First-principles data

1. tetragonal NaIrSn4 (I4/mcm): DFT-r2SCAN width of the hyperbolic energy window 0.00 eV, C* value in CIELAB colour space 8, color coordinate L* 76, a* (redness/greenness) 0.00, yellowness (b*) 8, minimum ħω_p over polarizations 2.51 eV
2. orthorhombic ThVN3 (Ima2): DFT-r2SCAN ΔEf -1.5 eV atom⁻¹
3. tetragonal SrBe2N2 (I4/mcm): DFT-r2SCAN optical dielectric constant 4.66, wavenumber of the softest optical phonon 125 cm^-1, ω_max(Γ) with LO–TO splitting 1093 cm^-1, Pekar factor 1/ε∞ − 1/ε_0 0.131
4. ZrCoGe (Pnma): DFT-r2SCAN volume 16 Å^3/atom
5. tetragonal V2Ru (I4/mmm): DFT-r2SCAN crystallographic density Dx 8.52 g cm⁻³, energy above the convex hull of competing phases -10 meV/atom, E_coh per atom 5.59 eV atom⁻¹, N(EF) 0.67 per eV per atom
6. rhombohedral BaTiO3 (R3m), -3% uniaxial strain along [0001]: DFT-HSE06 computed minimum direct band gap 3.610 eV; vs lab value: unstrained BaTiO3 (tetragonal, P4mm): smallest direct gap 3.05 eV (single crystal, 298 K, from k^2 extrapolation, optical absorption edge)
7. NiTe2 (C2/c): r²SCAN+rVV10 ΔEf 0.0 eV atom⁻¹; vs lab value: NiTe2 (P-3m1): formation enthalpy -21 kcal/mol, or -0.304 eV/atom (298 K)
8. rocksalt ZnTe (Fm-3m): r²SCAN+rVV10 volume 23 Å^3/atom; vs lab value: ZnTe (F-43m): volume 28.22 Å³/atom (diffraction)